Computed values

Formula  Symmetry  System  Method  Result  experiment
Ti₈Cr  I4/mmm, tetragonal  -  PBEsol+DMFT  electronic heat capacity coefficient γ 51.561 mJ/(mol K²)  -
LiPbRu₂O₈  C2/m, monoclinic  -  r2SCAN meta-GGA  energy above hull 99 meV/atom; cohesive energy 4.39 eV/atom; states at Fermi level 0.21 per eV per atom; unenhanced Sommerfeld coefficient 6.0 mJ/(mol K²); density 4.99 g/cm³; formation energy with spin-orbit coupling -1.054 eV/atom  -
Pd₃Au₂B  Immm, orthorhombic  -  r2SCAN meta-GGA  energy above hull 23 meV/atom; cohesive energy 4.39 eV/atom; states at Fermi level 0.30 per eV per atom; unenhanced Sommerfeld coefficient 4.26 mJ/(mol K²); density 13.56 g/cm³; formation energy with spin-orbit coupling -0.168 eV/atom  -
orthorhombic caesium sulfate (Cs2SO4)  -  -  r2SCAN meta-GGA  isochoric heat capacity (50 K) 62.3 J/(mol K); isochoric heat capacity (100 K) 88.9 J/(mol K); isochoric heat capacity (200 K) 111.3 J/(mol K); isochoric heat capacity (298 K) 128.1 J/(mol K); isochoric heat capacity (600 K) 155.4 J/(mol K); isochoric heat capacity (1000 K) 166.6 J/(mol K)  heat capacity 134.9 J/(mol K) (298 K)
Sn(SO₄)₂·2H₂O  P2₁/c, monoclinic  -  r²SCAN+rVV10  isochoric heat capacity (50 K) 42 J/(mol K); isochoric heat capacity (100 K) 97 J/(mol K); isochoric heat capacity (200 K) 173 J/(mol K); isochoric heat capacity (298 K) 230 J/(mol K); isochoric heat capacity (600 K) 323 J/(mol K); isochoric heat capacity (1000 K) 369 J/(mol K)  -
Zr₄ZnC₂  Cmcm, orthorhombic  -  r2SCAN meta-GGA  energy above hull 33 meV/atom; cohesive energy 6.33 eV/atom; states at Fermi level 0.46 per eV per atom; unenhanced Sommerfeld coefficient 7.63 mJ/(mol K²); density 6.56 g/cm³  -
Ti₃Zn₂O  P4₁32, cubic  -  r²SCAN, harmonic  vibrational entropy at 298 K by r2SCAN 148.2 J/(mol K); highest phonon at Γ without the LO shift by r2SCAN 489 cm⁻¹; most imaginary phonon (negative, or 0 if there is none) by r2SCAN 0 cm⁻¹; lowest optical phonon at Γ (negative if imaginary) by r2SCAN 123 cm⁻¹; mean phonon frequency by r2SCAN 245 cm⁻¹; zero-point energy by r2SCAN 45.5 meV per atom  -
La₈RhAg₂  C2/m, monoclinic  -  r2SCAN meta-GGA  energy above hull 36 meV/atom; cohesive energy 4.11 eV/atom; states at Fermi level 1.10 per eV per atom; unenhanced Sommerfeld coefficient 28.6 mJ/(mol K²); density 6.84 g/cm³  -
polar orthorhombic zirconium dioxide (ZrO2)  -  -  r2SCAN meta-GGA  vibrational entropy (50 K) 1.8 J/(mol K); vibrational entropy (100 K) 9.6 J/(mol K); vibrational entropy (200 K) 31.2 J/(mol K); vibrational entropy (298 K) 51.3 J/(mol K); vibrational entropy (600 K) 96.0 J/(mol K); vibrational entropy (1000 K) 132.3 J/(mol K)  ZrO2 (phase not stated): standard entropy 50.32 J/(mol K) (298 K)
silicon carbide (SiC)  P3m1, trigonal  -  r2SCAN meta-GGA  vibrational entropy (50 K) 0.2 J/(mol K); vibrational entropy (100 K) 1.4 J/(mol K); vibrational entropy (200 K) 7.8 J/(mol K); vibrational entropy (298 K) 16.2 J/(mol K); vibrational entropy (600 K) 40.6 J/(mol K); vibrational entropy (1000 K) 63.2 J/(mol K)  SiC (phase not stated): standard entropy 16.5 J/(mol K) (298 K)
Ba₂Cr₃As₂O₂  I4/mmm, tetragonal  -  r2SCAN meta-GGA  energy above hull 17 meV/atom; cohesive energy 4.39 eV/atom; states at Fermi level 0.40 per eV per atom; unenhanced Sommerfeld coefficient 8.46 mJ/(mol K²); density 5.89 g/cm³  -
In2BiSb  P-4m2  -  PET-OMAD-S (machine-learned potential)  mean linear thermal expansion coefficient at 300 K 6.147 10⁻⁶/K; mean Grüneisen parameter at 300 K 0.609; heat capacity at constant pressure at 300 K 97.56 J/(mol K); entropy at 298.15 K 188.52 J/(mol K)  -
Pd₂BiTe  Pbcm, orthorhombic  -  r2SCAN meta-GGA  energy above hull 9 meV/atom; cohesive energy 3.53 eV/atom; states at Fermi level 0.44 per eV per atom; unenhanced Sommerfeld coefficient 4.12 mJ/(mol K²); density 10.29 g/cm³; formation energy with spin-orbit coupling -0.314 eV/atom  -
zinc borate phosphate (Zn3(BO3)(PO4))  Cm, monoclinic  -  r2SCAN meta-GGA  volume at 300 K 11.06 Å³/atom; density at 300 K 4.38 g/cm³; static bulk modulus 103 GPa; bulk modulus at 0 K 100 GPa; bulk modulus at 300 K 98 GPa; heat capacity at constant pressure at 300 K 203 J/(mol K)  volume 10.90 Å³/atom (diffraction), density 4.442 g/cm³ (monoclinic, calculated from X-ray cell)
Fe₇Co  Fmmm, orthorhombic  (110) surface plane, 5.9 Å slab  PBEsol+DMFT  electronic heat capacity coefficient γ 69.344 mJ/(mol K²)  -
Pd₂Pt₅Si₃  Cmc2₁, orthorhombic  -  r2SCAN meta-GGA  energy above hull 58 meV/atom; cohesive energy 5.71 eV/atom; states at Fermi level 0.38 per eV per atom; unenhanced Sommerfeld coefficient 9.0 mJ/(mol K²); density 14.3 g/cm³; formation energy with spin-orbit coupling -0.619 eV/atom  -
IrRu  R-3m, rhombohedral  -  PBEsol+DMFT  electronic heat capacity coefficient γ 4.878 mJ/(mol K²)  -
Y₈Sb₄AsSe₃  R-3m, rhombohedral  -  r²SCAN+rVV10  energy above hull 16 meV/atom; cohesive energy 5.28 eV/atom; states at Fermi level 0.33 per eV per atom; unenhanced Sommerfeld coefficient 12.5 mJ/(mol K²); density 5.88 g/cm³; formation energy with spin-orbit coupling -1.713 eV/atom  -
MgFeB4  Cmmm  -  r2SCAN meta-GGA  energy above hull 8 meV/atom; cohesive energy 5.40 eV/atom; states at Fermi level 0.018 per eV per atom; unenhanced Sommerfeld coefficient 0.24 mJ/(mol K²); density 4.03 g/cm³  -
Y4AgIn  P4/mmm  -  r2SCAN meta-GGA  energy above hull 49 meV/atom; cohesive energy 3.93 eV/atom; states at Fermi level 0.68 per eV per atom; unenhanced Sommerfeld coefficient 9.60 mJ/(mol K²); density 5.70 g/cm³  -
K₂ScPaS₄  P2/m, monoclinic  -  r2SCAN meta-GGA  energy above hull 50 meV/atom; cohesive energy 4.86 eV/atom; states at Fermi level 0.41 per eV per atom; unenhanced Sommerfeld coefficient 7.68 mJ/(mol K²); density 4.05 g/cm³; formation energy with spin-orbit coupling -1.869 eV/atom  -
La2Au3In5  Cmc21  -  r²SCAN, harmonic  ratio of the lowest phonon gap's upper edge to its lower (1 if there is no gap) by r2SCAN 1; zero-point energy by r2SCAN 17.5 meV per atom; vibrational entropy at 298 K by r2SCAN 474 J/(mol K)  -
Cu₂Au₄Ga  I4/mmm, tetragonal  -  r2SCAN meta-GGA  energy above hull 40 meV/atom; cohesive energy 3.53 eV/atom; states at Fermi level 0.31 per eV per atom; unenhanced Sommerfeld coefficient 5.18 mJ/(mol K²); density 14.17 g/cm³; formation energy with spin-orbit coupling -0.065 eV/atom  -
Ag2CdSnS4  Pm  -  r²SCAN+rVV10  isochoric heat capacity (50 K) 79.2 J/(mol K); isochoric heat capacity (100 K) 126.4 J/(mol K); isochoric heat capacity (200 K) 171.2 J/(mol K); isochoric heat capacity (298 K) 185.6 J/(mol K); isochoric heat capacity (600 K) 196.0 J/(mol K); isochoric heat capacity (1000 K) 198.4 J/(mol K)  -
IrNi₅  C2/m, monoclinic  uniaxial [001] strain of -1.6%  PBEsol+DMFT  electronic heat capacity coefficient γ 41.478 mJ/(mol K²)  -
Ba₂YS₃  C2/m, monoclinic  -  r²SCAN+rVV10  vibrational entropy (50 K) 24.0 J/(mol K); vibrational entropy (100 K) 73.8 J/(mol K); vibrational entropy (200 K) 154.8 J/(mol K); vibrational entropy (298 K) 210.0 J/(mol K); vibrational entropy (600 K) 311.4 J/(mol K); vibrational entropy (1000 K) 387.0 J/(mol K)  -
YScMg₄  Immm, orthorhombic  -  r2SCAN meta-GGA  energy above hull 45 meV/atom; cohesive energy 2.53 eV/atom; states at Fermi level 0.78 per eV per atom; unenhanced Sommerfeld coefficient 11.04 mJ/(mol K²); density 2.57 g/cm³  -
Mg₂Ge₃O₈  C2/m, monoclinic  -  r2SCAN meta-GGA  vibrational entropy (50 K) 6 J/(mol K); vibrational entropy (100 K) 30 J/(mol K); vibrational entropy (200 K) 107 J/(mol K); vibrational entropy (298 K) 185 J/(mol K); vibrational entropy (600 K) 370 J/(mol K); vibrational entropy (1000 K) 526 J/(mol K)  -
MoPt₃  I4/mmm, tetragonal  -  PBEsol+DMFT  electronic heat capacity coefficient γ 8.228 mJ/(mol K²)  -
CrMn2Ru5  Cm  -  r2SCAN meta-GGA  energy above hull 77 meV/atom; cohesive energy 5.18 eV/atom; states at Fermi level 0.90 per eV per atom; unenhanced Sommerfeld coefficient 17.04 mJ/(mol K²); density 10.32 g/cm³  -
Sr₂Ir₅B₄  Fmmm, orthorhombic  -  r2SCAN meta-GGA  energy above hull 13 meV/atom; cohesive energy 6.46 eV/atom; states at Fermi level 0.37 per eV per atom; unenhanced Sommerfeld coefficient 9.7 mJ/(mol K²); density 12.34 g/cm³; formation energy with spin-orbit coupling -0.630 eV/atom  -
BaNiPu₂N₄  Cmcm, orthorhombic  -  r2SCAN meta-GGA  energy above hull 0.0 meV/atom; cohesive energy 5.15 eV/atom; states at Fermi level 0.37 per eV per atom; unenhanced Sommerfeld coefficient 6.88 mJ/(mol K²); density 10.17 g/cm³; formation energy with spin-orbit coupling -1.158 eV/atom  -